Calculated properties

Crystal	Symmetry	Case	Theory	Remark	Result	measured
Y6B7F6	C2/m	-	r²SCAN+rVV10, from the optical spectrum	-	plasma energy of the free electrons 3.84 eV	-
calcite-type FeCO3	-	-	PBE	-	volume 10 Å³/atom	volume 9.76 Å³/atom (diffraction)
Yb4Ge2O	No. 139	-	r2SCAN	-	volume 22 Å³/atom	-
Li7SbTe2	No. 63	-	r²SCAN+rVV10	-	formation energy -1.0 eV/atom	-
ZrBr2	No. 194	-	derived from perturbation theory for the dielectric response (r²SCAN)	-	largest principal refractive index 3.50; largest principal Born charge of Zr 1.02 e	-
ScNbFeSi2	No. 12	-	r2SCAN	-	largest atomic moment 1.25 μB; magnetisation 0.00 T; size of the spin polarisation at Fermi level 0.0 %; lead of parallel spins over the best other order -22 meV per magnetic atom	-
K2OsO4	No. 189	-	HSE06	-	calculated least direct gap 2.54 eV	-
SnGeI4	No. 4	-	HSE06+D3	-	calculated band gap 1.6 eV	-
Y5Ni2Pb	No. 63	-	r2SCAN	the magnetic order is undecided	net magnetic moment 0.1 μB/atom	-
CoMnSi2N4	No. 82	-	r2SCAN	-	net magnetic moment 0.2 μB/atom	-
CaAuSb	P63/mmc	-	r2SCAN	-	net magnetic moment 0.0 μB/atom	-
Pd12Te5	No. 87	-	r2SCAN	-	bulk modulus 122 GPa	-
Li4IrN2	No. 71	-	r2SCAN	-	density 4.61 g/cm³; cohesive energy 3.65 eV/atom; states at Fermi level 0.35 per eV per atom	-
YThBi	No. 129	-	r²SCAN+rVV10	-	shear modulus 32 GPa; Young's modulus 84 GPa	-
ZrSn2F8	No. 5	-	rev-vdW-DF2	-	formation energy -3.0 eV/atom	-
Hf2S3Se	No. 8	two-dimensional (2D) nanosheet, 3 layers	PBEsol+D3(BJ)	-	cleavage energy 0.7 J/m2	-